MnNbGe (P-62m, 9 atoms per cell, diffraction) by measurement -> unit cell volume 134.5 Å³
OsTe2 (pyrite, Pa-3, Z = 4) by measurement -> unit cell volume 258.4 Å³
Ca3B4H12O3 (Cmc21, 88 atoms per cell, 298 K, diffraction) by measurement -> unit cell volume 853.1 Å³
Nd3Ni13B2 (hexagonal, P6/mmm, Z = 1, X-ray diffraction) by measurement -> unit cell volume 236.6 Å³